Calculated properties

Task: estimate the r2SCAN result for ε-Cu₃Sb (No. 59) (remark: metallic, and in good metals electrons carry most of the heat).
Answer: bulk over shear modulus 3.87, longitudinal sound speed 3.84 km/s, transverse sound speed 1.68 km/s, mean sound speed 1.90 km/s, Debye temperature 232 K and minimum lattice thermal conductivity 0.67 W/(m K)

Q: What does PET-OMAD-S (machine-learned potential) give for rhombohedral BaAu₃Si (No. 160)?
A: The energy of formation is -0.54 eV/atom.

Task: estimate the r2SCAN result for Ir-193 Mossbauer data on tetragonal Y₂RhIrB₂N₂ (No. 115).
Answer: isomer shift against Ir metal (Ir) 0.93 mm/s

Task: estimate the r2SCAN result for hexagonal ScZr₃Ti₂ (No. 189).
Answer: energy of formation 0.06 eV/atom

Task: estimate the r2SCAN result for orthorhombic RhIr₃ZnB₃ (No. 47).
Answer: electrons per atom (filled shells, B 2p) 2.4 and band centre from the Fermi level (filled shells, B 2p) -5.28 eV

Task: estimate the vdW-DF2 result for orthorhombic Ba₂BiInS₅ (No. 36).
Answer: volume 30.0 Å³/atom
Experiment gives it a volume of 27.36 Å³/atom (293 K, diffraction).

Task: estimate the r2SCAN with HSE06 band edges result for Ti₂N on top of AlGaAs₂(001) (remark: this method failed its lab check).
Answer: electron barrier 0.89 eV and hole barrier 0.85 eV

Q: What does r2SCAN with HSE06 band edges give for the point defect Hᵢ in B1 SrO (defect formation energy minimized over growth conditions)?
A: The formation energy with Fermi level at valence band top (charge +1) is -1.24 eV and the formation energy with Fermi level at valence band top (charge -1) is 5.54 eV.

Q: What does PBEsol give for monoclinic Ta₂NbCN₂ (No. 8)?
A: The volume is 10.8 Å³/atom.

Task: estimate the HSE06+D3(BJ) result for NbZr2Se3Te2S (Cm).
Answer: computed band gap 0.00 eV

Task: estimate the r2SCAN result for monoclinic LaScGe₂O₇ (No. 5) (calculated at 600 K).
Answer: median free path (heat carriers) 7.0 nm, median speed (heat carriers) 2.8 km/s and median lifetime (heat carriers) 2.3 ps

Task: estimate the r2SCAN result for orthorhombic LaAu₃Al₂ (No. 65).
Answer: states at the Fermi level per eV per atom of its element (La 5d) 0.83, states at the Fermi level per eV per atom of its element (La 4f) 0.095, states at the Fermi level per eV per atom of its element (Au 5d) 0.087 and states at the Fermi level per eV per atom of its element (Al 3p) 0.39

Task: estimate the r2SCAN+rVV10 result for Ca5SnTe6 (C2/m).
Answer: computed least direct gap 2.28 eV and computed band gap with spin-orbit coupling 1.88 eV

Task: estimate the r2SCAN result for tetragonal CaMg₃SiN₄ (No. 88).
Answer: electrons per atom (filled shells, Si 3p) 1.1, band centre from the valence band top (filled shells, Si 3p) -3.77 eV, electrons per atom (filled shells, N 2p) 4.9 and band centre from the valence band top (filled shells, N 2p) -2.05 eV

Task: estimate the r2SCAN result for tetragonal Ni₅Cu₂Al (No. 139).
Answer: interband ε2 (0.5 eV) 70, interband ε2 (0.75 eV) 66, interband ε2 (1 eV) 55, interband ε2 (1.25 eV) 40, interband ε2 (1.5 eV) 34 and interband ε2 (2 eV) 20

Q: What does r2SCAN + SOC give for holes in Ba3CaBi2O9 (P-3m1) (remark: The undoped crystal's own electrons and holes change the coefficient by 10 μV/K or more up to 10¹⁹ per cm³ at 600 K and up to 10²⁰ at 900 K, and the second set's often at heavier doping and lower temperature too. Those values, of which some even have their sign reversed, hang on the gap, and on giving electrons and holes the same relaxation time. r2SCAN usually makes a gap too narrow. HSE06 gives these bands a gap of 1.38 eV)?
A: The highest power factor over relaxation time (300 K) is 29 ×10¹⁰ W/(m K² s), the highest power factor over relaxation time (600 K) is 46 ×10¹⁰ W/(m K² s) and the highest power factor over relaxation time (900 K) is 54 ×10¹⁰ W/(m K² s).

Task: estimate the HSE06 + SOC result for CB electrons in monoclinic Ag₂IF·H₂O (No. 4).
Answer: Seebeck coefficient at 600 K (doping 1e+18 per cm³) -424 μV/K, Seebeck coefficient at 600 K (doping 1e+19 per cm³) -232 μV/K and Seebeck coefficient at 600 K (doping 1e+20 per cm³) -82 μV/K

Task: estimate the HSE06 result for the (100) facet of tetragonal Zr₄NiGe (No. 97) (13.0 Å thick).
Answer: computed band gap 0.00 eV

Task: estimate the r2SCAN result for the (Y_{Ca} + Y_{Ca}) complex in cubic CaF₂ (No. 225).
Answer: metastable transition level above valence band (+2/+1) 6.96 eV

Q: What does r2SCAN give for zircon-type NdVO₄?
A: The nearest neighbours (V–O) is 1.71 Å and the nearest neighbours (Nd–O) is 2.42 Å.

Q: What does r2SCAN give for hexagonal Mn₂GaN (No. 194)?
A: The mean Bader basin volume (Mn) is 10.3 Å³, the mean Bader basin volume (Ga) is 17.3 Å³ and the mean Bader basin volume (N) is 10.0 Å³.

Q: What does r2SCAN give for tetragonal Tl₂PdF₄ (No. 139)?
A: The nearest neighbours (Pd–F) is 2.15 Å and the nearest neighbours (Tl–F) is 2.67 Å.

Task: estimate the r2SCAN+rVV10 result for triclinic C₁₅H₁₁FN₂O₃S (No. 2).
Answer: electrons per atom (filled shells, N 2p) 3.9, band centre from the valence band top (filled shells, N 2p) -4.54 eV, electrons per atom (filled shells, S 3p) 1.4, band centre from the valence band top (filled shells, S 3p) -7.91 eV, electrons per atom (filled shells, F 2p) 5.2 and band centre from the valence band top (filled shells, F 2p) -6.42 eV

Task: estimate the r2SCAN+rVV10 result for the (101̄) facet of monoclinic Ba₂GeTe₂Se₂ (No. 11) (outermost layer Ba, subsurface Te).
Answer: tensile surface stress averaged over directions 0.1 N/m

Q: What does HSE06 + SOC give for monoclinic BiSe₂ (No. 12)?
A: The undoped conductivity over relaxation time (300 K) is 0.00024 ×10¹⁸ per Ω m s, the undoped conductivity over relaxation time (600 K) is 0.064 ×10¹⁸ per Ω m s and the undoped conductivity over relaxation time (900 K) is 0.52 ×10¹⁸ per Ω m s.

Task: estimate the r2SCAN result for cubic Zn₇In (No. 225).
Answer: interband ε2 (0.5 eV) 36, interband ε2 (0.75 eV) 10, interband ε2 (1 eV) 4.8, interband ε2 (1.25 eV) 2.9, interband ε2 (1.5 eV) 2.0 and interband ε2 (2 eV) 2.4

Task: estimate the r2SCAN result for P and S on each other's sites in RuPS (P21/c) (charge: 0).
Answer: energy to exchange two nearby atoms -0.07 eV

Task: estimate the r2SCAN+rVV10 result for Na2PbInBr5 (Cmc21).
Answer: mean Bader basin volume (Na) 10.2 Å³, mean Bader basin volume (Pb) 24.7 Å³, mean Bader basin volume (In) 36.5 Å³ and mean Bader basin volume (Br) 41.9 Å³

Q: What does vdW-DF give for tetragonal Au₄SnSb (No. 99)?
A: The computed band gap is 0.00 eV.

Q: What does PBE0 give for the (Mg_{Si} + N_{O}) complex in low quartz (SiO₂) (remark: Mg_Si–N_O(-3) may not be converged; Mg_Si–N_O can rearrange into a lower defect)?
A: The transition level above valence band (-2/-3) is 5.96 eV.

Task: estimate the r2SCAN result for orthorhombic LaAgO₃ (No. 57) (calculated at 300 K).
Answer: cubic forces at classical thermal displacements percent of harmonic 16, four phonon percent of heat carrying phonons scattering 3 and tunnelling percent of conductivity 3

Task: estimate the r2SCAN+rVV10 result for rhombohedral LuInS₂ (No. 166).
Answer: net moment 0.00 μB/atom